Computed values

## ordered Ta0.5Nb0.5S2 (space group Pm)
r²SCAN+rVV10 results
electron mass within layers: 1.5 m_e
electron density of states mass: 3.7 m_e
effective density of conduction states at 300 K: 1.8e+20 per cm³
distance to the next conduction band of its spin: 0.16 eV
hole mass: 1.5 m_e
hole mass within layers: 1.1 m_e

## Cu2InCrO4 (space group P-3m1)
r²SCAN+U shifted to the HSE06 gap results
refractive index at 589 nm (across c): 2.38
refractive index at 589 nm (along c): 2.17

## amorphous Hf25.2Ta5.6Al2O67.3
r²SCAN+rVV10 results
remark: a learned potential made the glass
Cahill-Pohl minimum thermal conductivity at 300 K: 0.89 W/(m K)
Cahill-Pohl minimum thermal conductivity at high temperature: 0.98 W/(m K)
longitudinal speed of sound: 4.55 km/s
transverse speed of sound: 2.41 km/s

## CdIn4Sb4Se (space group R3m), electrons
r²SCAN + SOC results
remark: The undoped crystal's own electrons and holes change the coefficient by 10 μV/K or more up to 10¹⁸ per cm³ at 300 K, up to 10¹⁸ at 600 K and up to 10¹⁹ at 900 K, and the second set's often at heavier doping and lower temperature too. Those values hang on the gap, and on giving electrons and holes the same relaxation time. r2SCAN can close a real gap. HSE06 gives these bands a gap of 0.09 eV
Seebeck coefficient at 600 K (doping 1e+18 per cm³): -63 μV/K
Seebeck coefficient at 600 K (doping 1e+19 per cm³): -84 μV/K

## B1 SrS
BEEF-vdW results
volume: 28 Å³/atom
lab value: volume 27.27 Å³/atom (diffraction)

## CuIn2AsTe2 (space group I-4m2), at 300 K
r²SCAN+rVV10 results
cubic forces at classical thermal displacements percent of harmonic: 21
four phonon percent of heat carrying phonons scattering: 18
tunnelling percent of conductivity: 1

## ThPdIn (space group P-62m)
r2SCAN meta-GGA results
field gradient Vzz (Th): -11.7 ×10²¹ V/m²
field gradient's asymmetry (Th): 0.24
quadrupole coupling size (Th): 877 MHz
highest NQR line (Th): 260 MHz
field gradient Vzz (In): 6.39 ×10²¹ V/m²
field gradient's asymmetry (In): 0.31

## Ag4Br2ClF2 (space group C2/m)
r2SCAN meta-GGA results
nearest neighbours (Ag–F): 2.33 Å
nearest neighbours (Ag–Cl): 2.67 Å
nearest neighbours (Ag–Br): 2.72 Å